First-principles data

In experiments on GaPO4 (P3121), the band gap is 7.1 eV.
Q: What does r²SCAN give for berlinite-type gallium(III) phosphate?
A: The theoretical minimum vertical gap between the valence and conduction bands is 5.51 eV.

Task: estimate the BLYP result for Ca3Al2Si3O12 garnet.
Answer: theoretical minimum vertical gap between the valence and conduction bands 5.01 eV

Task: estimate the HSE result for La2 O6 Sc1 Ti1 (space group #14).
Answer: theoretical minimum vertical gap between the valence and conduction bands 2.26 eV

Task: estimate the HSE result for Br1 In3 Te4 (space group #9).
Answer: theoretical minimum vertical gap between the valence and conduction bands 1.63 eV

Q: What does HSE give for Mo1 O6 V3 (space group #146)?
A: The theoretical minimum vertical gap between the valence and conduction bands is 1.81 eV.

Task: estimate the HSE result for Ge1 Na1 O5 Sb1 (space group #33).
Answer: theoretical minimum vertical gap between the valence and conduction bands 4.46 eV, theoretical SOC-corrected band gap 4.46 eV and theoretical minimum direct band gap with spin-orbit coupling 4.46 eV

Q: What does HSE give for Ba2 P4 Sr1 Zn2 (space group #12)?
A: The theoretical minimum vertical gap between the valence and conduction bands is 0.57 eV.

Q: What does HSE give for Ca1 Gd1 Nb1 O7 Ti1 (space group #74)?
A: The theoretical minimum vertical gap between the valence and conduction bands is 4.31 eV.